Q: What does MACE-MPA-0 (machine-learned potential) give for intermetallic AuGa (space group Pnma) (remark: without LO-TO splitting)?
A: The highest-frequency Γ mode without LO–TO splitting is 161 cm⁻¹.

Q: What does AM05 give for InBr (space group Cmcm) (-1.5% biaxial strain in the (010) plane) (remark: without LO-TO splitting)?
A: The highest-frequency Γ mode without LO–TO splitting is 89 cm⁻¹.

Task: estimate the r²SCAN result for Y-211 (BaY₂CuO₅) (remark: without LO-TO splitting).
Answer: highest-frequency Γ mode without LO–TO splitting 603 cm⁻¹

Q: What does HSE give for Y2MnPt3Si4 (space group P-4m2) (remark: without LO-TO splitting)?
A: The highest-frequency Γ mode without LO–TO splitting is 400 cm⁻¹.

Q: What does r²SCAN give for CdHOBr (space group P6₃mc) (remark: without LO-TO splitting)?
A: The highest-frequency Γ mode without LO–TO splitting is 3712 cm⁻¹.

Q: What does MEAM (force field) give for intermetallic PtNi₅ (space group P6̄m2) (+1.5% biaxial strain in the (0001) plane, other dimensions held) (remark: without LO-TO splitting)?
A: The highest-frequency Γ mode without LO–TO splitting is 280 cm⁻¹.

Q: What does GGA-PBEsol give for Ga₄PAs₂Sb (space group Amm2) (remark: without LO-TO splitting)?
A: The highest-frequency Γ mode without LO–TO splitting is 331 cm⁻¹.

Q: What does r²SCAN+rVV10 give for Sr₃CaSb₂S (space group Immm) (remark: without LO-TO splitting)?
A: The highest-frequency Γ mode without LO–TO splitting is 394 cm⁻¹.

Q: What does r²SCANh give for potassium vanadium oxide (K₃V₅O₁₄) (space group P31m) (remark: without LO-TO splitting)?
A: The highest-frequency Γ mode without LO–TO splitting is 1041 cm⁻¹.

Task: estimate the SevenNet-0 (machine-learned potential) result for titanium chromium nitride (Ti₃CrN₄) (space group R3̄m) (remark: without LO-TO splitting).
Answer: highest-frequency Γ mode without LO–TO splitting 577 cm⁻¹

Task: estimate the r²SCAN result for calcium zinc bismuth nitride (Ca₂ZnBiN) (space group P4/mmm) (remark: without LO-TO splitting).
Answer: highest-frequency Γ mode without LO–TO splitting 459 cm⁻¹

Q: What does MACE-MPA-0 (machine-learned potential) give for intermetallic W₄Ti₃ (space group R3m) (remark: without LO-TO splitting)?
A: The highest-frequency Γ mode without LO–TO splitting is 271 cm⁻¹.

Task: estimate the r²SCAN result for HgS₂O₇ (space group P2₁/c) (remark: without LO-TO splitting).
Answer: highest-frequency Γ mode without LO–TO splitting 1298 cm⁻¹

Q: What does r²SCAN+U give for Co7O2(AsO6)(AsO4) (space group Imma) (remark: without LO-TO splitting)?
A: The highest-frequency Γ mode without LO–TO splitting is 811 cm⁻¹.

Q: What does SevenNet-l3i5 (machine-learned potential) give for Be₃MgSeTe₃ (space group R3m) (remark: without LO-TO splitting)?
A: The highest-frequency Γ mode without LO–TO splitting is 464 cm⁻¹.

Task: estimate the r²SCAN+U result for Rb2CoF4 (space group I4/mmm) (remark: without LO-TO splitting).
Answer: highest-frequency Γ mode without LO–TO splitting 396 cm⁻¹

Q: What does r²SCAN+rVV10 give for sodium ruthenium iodide (Na₂RuI₆) (space group R3̄) (remark: without LO-TO splitting)?
A: The highest-frequency Γ mode without LO–TO splitting is 197 cm⁻¹.

Q: What does PET-OMat-S (machine-learned potential) give for intermetallic HfFe₅ (space group F4̄3m) (+3.6% uniaxial strain along [110]) (remark: without LO-TO splitting)?
A: The highest-frequency Γ mode without LO–TO splitting is 381 cm⁻¹.

Q: What does GGA-PBEsol give for zirconium tin telluride (ZrSnTe) (space group P4/nmm) (remark: without LO-TO splitting)?
A: The highest-frequency Γ mode without LO–TO splitting is 216 cm⁻¹.

Task: estimate the GGA-PBEsol result for platinum tin telluride (PtSnTe) (space group Pca2₁) (remark: without LO-TO splitting).
Answer: highest-frequency Γ mode without LO–TO splitting 189 cm⁻¹

Q: What does PET-OMat-S (machine-learned potential) give for Hg₄CdSe₂Te₃ (space group Imm2) (+0.5% biaxial strain in the (010) plane) (remark: without LO-TO splitting)?
A: The highest-frequency Γ mode without LO–TO splitting is 153 cm⁻¹.

Q: What does r²SCAN give for indium aluminum oxide (InAlO₃) (space group P6₃/mmc) (remark: without LO-TO splitting)?
A: The highest-frequency Γ mode without LO–TO splitting is 783 cm⁻¹.

Task: estimate the HSE result for MgAg₂GeS₄ (space group I4̄2m) (remark: without LO-TO splitting).
Answer: highest-frequency Γ mode without LO–TO splitting 380 cm⁻¹

Task: estimate the r²SCAN+rVV10 result for Sn₄TeSeS₂ (space group P2/m) (remark: has imaginary modes; without LO-TO splitting).
Answer: highest-frequency Γ mode without LO–TO splitting 170 cm⁻¹

Task: estimate the GGA-PBEsol result for 2H-AlN (-1.5% biaxial strain in the (11-20) plane) (remark: without LO-TO splitting).
Answer: highest-frequency Γ mode without LO–TO splitting 732 cm⁻¹
Measurements on AlN (F-43m) find a highest zone-centre phonon of 646 cm⁻¹ (film, infrared spectroscopic ellipsometry).

Q: What does r²SCAN give for SnSi₃Ge₄ (space group P3m1) (at 1 GPa) (remark: without LO-TO splitting)?
A: The highest-frequency Γ mode without LO–TO splitting is 462 cm⁻¹.

Q: What does r²SCAN+rVV10 give for potassium gold tantalum sulfide (K₂AuTaS₄) (space group Fddd) (remark: has imaginary modes; without LO-TO splitting)?
A: The highest-frequency Γ mode without LO–TO splitting is 430 cm⁻¹.

Q: What does r²SCAN give for potassium platinum hydride (K₂PtH₆) (space group Fm3̄m) (remark: without LO-TO splitting)?
A: The highest-frequency Γ mode without LO–TO splitting is 2136 cm⁻¹.

Task: estimate the GGA-PBEsol result for KSiO₂H (space group Cmcm) (on the lattice of KCO2H) (remark: without LO-TO splitting).
Answer: highest-frequency Γ mode without LO–TO splitting 2225 cm⁻¹

Q: What does PET-MAD-S 1.6 (machine-learned potential) give for lithium fluoride (LiF₅) (space group I4₁/amd) (remark: without LO-TO splitting)?
A: The highest-frequency Γ mode without LO–TO splitting is 607 cm⁻¹.

Task: estimate the r²SCAN+rVV10 result for CuGaGeTe₄ (space group I4̄) (remark: without LO-TO splitting).
Answer: highest-frequency Γ mode without LO–TO splitting 229 cm⁻¹

Q: What does PET-OMat-S (machine-learned potential) give for Sn₄GeTe₅ (space group I4) (+1.12% shear strain between [100] and [001]) (remark: doubtful: the cells may differ in a second way, such as a distortion that only some of them made, so their differences needn't come from the stated change; without LO-TO splitting)?
A: The highest-frequency Γ mode without LO–TO splitting is 129 cm⁻¹.